hybrid DFT (HSE06) run on ScZrSnC in P6̄m2 (remark: doubtful: it includes the strain energy of another functional's geometry) finished: ΔH_f = -0.88 eV per atom
r2SCAN+rVV10 run on Y₂OI₃ in C2/m finished: ΔH_f = -2.23 eV per atom
DFT (r2SCAN) run on cubic indium(III) phosphide in F4̄3m finished: ΔH_f = -0.38 eV per atom [experimental value: formation enthalpy = -75 kJ/mol, or -0.39 eV/atom (298 K, thermochemical tables)]
r2SCAN+U run on Ac₂NiMnO₆ in C2/m finished: ΔH_f = -2.84 eV per atom
r2SCAN+rVV10 run on Hg3Se2S in C2 finished: ΔH_f = -0.25 eV per atom
DFT (r2SCAN) run on Ca₂SnS₃ in Immm finished: ΔH_f = -1.75 eV per atom
hybrid DFT (HSE06) run on NiCo₂Sn₂ in P3m1 finished: ΔH_f = 0.26 eV per atom
DFT (r2SCAN) run on Ni2In-type europium(II) hydride finished: ΔH_f = -0.65 eV per atom
DFT (r2SCAN) run on SrPt₂Si in P6₂22 finished: ΔH_f = -1.06 eV per atom
DFT (PBEsol) run on Co₃CuInBi in P3m1 finished: ΔH_f = 0.29 eV per atom
r2SCAN+rVV10 run on InAlSe₂S in Cc finished: ΔH_f = -0.87 eV per atom
DFT (r2SCAN) run on KUO₂(NO₃)₃ in C2/c finished: ΔH_f = -1.28 eV per atom
DFT-LDA run on ordered MoS₀.₂₅Se₁.₇₅ in P3m1 (remark: doubtful: it includes the strain energy of another functional's geometry) finished: ΔH_f = -0.48 eV per atom
r2SCAN+U run on CuPtO₂ in Pmmm finished: ΔH_f = -0.66 eV per atom
r2SCAN+rVV10 run on Fr2CaBr2Cl2 in I4/mmm finished: ΔH_f = -2.38 eV per atom
DFT (r2SCAN) run on BaTa₆O₁₆ in Amm2 finished: ΔH_f = -3.16 eV per atom
DFT (r2SCAN) run on YMnAl₁₁ in C2/m finished: ΔH_f = -0.18 eV per atom
DFT (r2SCAN) run on Ta4Nb3Rh in P4/mmm finished: ΔH_f = -0.15 eV per atom
DFT (r2SCAN) run on Zr₂MoB₂ in P4/mbm finished: ΔH_f = -0.61 eV per atom
BEEF-vdW run on Zr₆AlSn in P4/mmm finished: ΔH_f = -0.32 eV per atom
r2SCAN+U run on PbBeCrF₆ in P1 finished: ΔH_f = -2.90 eV per atom
MS-PBEl run on wadsleyite (magnesium orthosilicate) (remark: doubtful: it includes the strain energy of another functional's geometry) finished: ΔH_f = -2.75 eV per atom [experimental value: formation enthalpy = -2139 kJ/mol (wadsleyite, 298 K)]
DFT (r2SCAN) run on Tl₂Ca₂RuO₆ in C2/m finished: ΔH_f = -1.74 eV per atom
DFT (r2SCAN) run on dititanium carbide (Ti₂C) in Fd3̄m finished: ΔH_f = -0.75 eV per atom